First-principles data

r2SCAN with HSE06 band edges predicts that interstitial O in Ba3(VO)2(PO4)4 in P-1 has a zero phonon line (electron capture at charge +1) of 1.83 eV and a classical barrier to nonradiative capture (electron capture at charge +1) of 0.04 eV.
r2SCAN gives CrMg$_{5}$Rh$_{6}$ in Immm, #71 a nearest neighbours (Cr–Rh) of 2.60 Å and a nearest neighbours (Mg–Rh) of 2.64 Å.
r2SCAN+D3(BJ) predicts that Ru$_{2}$Si in Pnma, #62 has an energy of formation of -0.4 eV/atom.
r2SCAN gives Er2CoGa8 in P4/mmm a states at the Fermi level per eV per atom of its element (Er 5d) of 0.35, a states at the Fermi level per eV per atom of its element (Co 3d) of 0.64, a states at the Fermi level per eV per atom of its element (Ga 4s) of 0.067 and a states at the Fermi level per eV per atom of its element (Ga 4p) of 0.19.
r2SCAN gives SrGa2As2O7 in R32 a strongest Raman line of 627 cm-1, a strongest Raman line percent of area of 30, a strongest Raman line efficiency of 77 ×10⁻⁹ per cm per sr, a total Raman efficiency of 260 ×10⁻⁹ per cm per sr and a mean electronic permittivity of 3.07.
BEEF-vdW predicts that BaF$_{4}$Zn in Cmc2$_{1}$, #36 has a bulk modulus of 53 GPa.
r2SCAN gives half-Heusler FeTeZr (remark: signs depend on the cell's orientation) an electrons' part of the Pockels coefficient (r41) of 0.53 pm/V.
HSE06 gives the MgSiAs$_{2}$(110) [I$\bar{4}$2d]/CuAlSe$_{2}$(110) [I$\bar{4}$2d] interface (remark: this method missed its lab check) a valence offset (film less substrate) of 0.08 eV and a conduction offset (film less substrate) of -0.48 eV.
r2SCAN predicts that Pd2AgZn9 in P4/mmm has an interband ε2 (3 eV) of 8.6 and an interband ε2 (5 eV) of 5.4.
r2SCAN predicts that BaNbO$_{6}$V in P3, #143 (temp. 300 K) has a frequency below which heat is carried in 100 nm grains (50%) of 57 cm-1 and a frequency below which heat is carried in 100 nm grains (90%) of 224 cm-1.
r2SCAN+rVV10 predicts that As$_{4}$Ba$_{4}$Hf in P4$_{2}$/nmc, #137 (remark: without LO-TO splitting) has a top optical phonon of 228 cm-1.
r2SCAN gives BeCa$_{2}$Ge$_{2}$O$_{7}$ in P$\bar{4}$2$_{1}$m, #113 a hole mass (in the ab plane) of 3.1 m_e and a hole mass (along c) of 21 m_e.
r2SCAN predicts that tetragonal FLaO (temp. 600 K) has a frequency below which heat is carried (50%) of 78 cm-1 and a frequency below which heat is carried (90%) of 331 cm-1.
r2SCAN+rVV10 gives the (110) surface of Cu$_{2}$GeS$_{6}$Sb$_{2}$ in Cm, #8 (remark: may be polar) a surface energy of 0.5 J/m2.
r2SCAN+rVV10 predicts that BaSiO$_{3}$(001) [P2$_{1}$2$_{1}$2$_{1}$]/AgAlTe$_{2}$(110) [I$\bar{4}$2d] has a work of separation of 0.51 J/m², a shortest distance across of 1.75 Å and an interface dipole of -1.80 eV.
r2SCAN gives Rh$_{7}$Si$_{6}$Ti$_{4}$ in Im$\bar{3}$m, #229 an absorption of a small sphere in water (400 to 700 nm) of 9.8 μm²/μm³ and an absorption of a small sphere in water (700 to 1350 nm) of 2.7 μm²/μm³.
r2SCAN predicts that AsNi$_{6}$Si in P4/mmm, #123 has an interband ε2 (3 eV) of 9.7 and an interband ε2 (5 eV) of 9.6.
r2SCAN with HSE06's shift predicts that amorphous Sb35Se65 (remark: a learned potential made the glass; this method failed a lab check: Tauc gap, between like materials) has a calculated Tauc gap of 1.35 eV.
r2SCAN with HSE06 band edges predicts that a native lanthanum interstitial ($\mathrm{La_{i}}$) in LaO$_{12}$Y$_{7}$ in C2/c, #15 has a transition level below conduction band (+3/+2) of 1.18 eV, a transition level above valence band (+2/+1) of 4.44 eV, a transition level below conduction band (+2/+1) of 1.12 eV, a transition level above valence band (+1/0) of 4.88 eV and a transition level below conduction band (+1/0) of 0.69 eV.
r2SCAN gives the (111) surface of Ho$_{2}$Ir$_{2}$Si in C2/c, #15 a surface energy of 1.6 J/m2.
r2SCAN predicts that BiIn$_{3}$Pd$_{4}$Sr$_{2}$ in P$\bar{4}$m2, #115 has a width of hyperbolic range of 0.00 eV and a mean interband ε2 from 800 to 2500 nm of 45.
r2SCAN with spin–orbit coupling predicts that Sc3RhC4 in C2/m (remark: The undoped crystal's own electrons and holes change the coefficient by 10 μV/K or more up to 10²¹ per cm³ at 300 K, up to 10²¹ at 600 K and up to 10²¹ at 900 K, and the second set's often at heavier doping and lower temperature too. Those values hang on the overlap, and on giving electrons and holes the same relaxation time. r2SCAN can close a real gap) has a undoped conductivity over relaxation time (best conducting, 300 K) of 120 ×10¹⁸ per Ω m s, a undoped conductivity over relaxation time (best conducting, 600 K) of 130 ×10¹⁸ per Ω m s, a undoped conductivity over relaxation time (best conducting, 900 K) of 140 ×10¹⁸ per Ω m s, a undoped conductivity over relaxation time (second, 300 K) of 60 ×10¹⁸ per Ω m s, a undoped conductivity over relaxation time (second, 600 K) of 72 ×10¹⁸ per Ω m s and a undoped conductivity over relaxation time (second, 900 K) of 87 ×10¹⁸ per Ω m s.
r2SCAN+rVV10 predicts that Ba6RhF in C2/m has a field gradient Vzz (Rh) of -1.66 ×10²¹ V/m², a field gradient's asymmetry (Rh) of 0.97, a field gradient Vzz (F) of -0.15 ×10²¹ V/m² and a field gradient's asymmetry (F) of 0.68.
r2SCAN+rVV10 predicts that Ag2Br4Cl in C2/m has a wavelength (dip in reflectance) of 420 nm and a reflectance (dip in reflectance) of 11 %.
r2SCAN predicts that GeTh$_{2}$ in I4/mcm, #140 has a permittivity at 633 nm (ε1) of -6.7 and a permittivity at 633 nm (ε2) of 28.
r2SCAN+D3(BJ)+SOC predicts that In6N3PAs2 in P31m has a density of states within about 0.4 eV of the Fermi level of 0.122 states/eV per atom.
HSE06 predicts that Fe$_{2}$O$_{7}$Ti$_{2}$ in C2/m, #12 has a birefringence at 193 nm on HSE06's bands of 0.240 and a refractive index at 193 nm on HSE06's bands of 2.11.
HSE06 predicts that Cu2FeSnS4 in P-42m has a calculated least direct gap of 1.42 eV. In the lab, Cu2FeSnS4 (I-42m) shows a band gap of 1.52 eV (powder, flower-like particles, microwave synthesis).
r2SCAN with HSE06 band edges gives a missing oxygen atom ($\mathrm{v_{O}}$) in triclinic CaO$_{5}$Si$_{2}$ (Wyckoff position 2i (0.07, 0.2, 0.39), at the chemical potential limit that most favours the defect) a formation energy with Fermi level at valence band top (charge +2) of -5.71 eV, a formation energy with Fermi level at valence band top (charge +1) of -1.66 eV, a formation energy with Fermi level at valence band top (charge 0) of 1.38 eV, a formation energy with Fermi level at valence band top (charge -1) of 7.74 eV and a formation energy with Fermi level at valence band top (charge -2) of 14.38 eV.
r2SCAN+rVV10 predicts that γ-GeTe has a volume of 27 Å³/atom. In experiments on GeTe (Fm-3m), the volume is 26.81 Å³/atom (diffraction).
r2SCAN+rVV10 shifted to the HSE06 gap gives As$_{2}$BCs$_{3}$ in C2/c, #15 a calculated onset above band gap of 0.10 eV, an onset of direct absorption at 10 per μm of 2.62 eV, a direct absorption at 589 nm of 0.00 per μm and an efficiency of an ideal solar cell 0.5 μm thick by direct absorption of 13.6 %.
r2SCAN predicts that MnNdOSb in P4/nmm, #129 has a rms displacement along one axis at 0 K (Nd) of 0.034 Å, a rms displacement along one axis at 0 K (Mn) of 0.048 Å, a rms displacement along one axis at 0 K (Sb) of 0.039 Å and a rms displacement along one axis at 0 K (O) of 0.056 Å.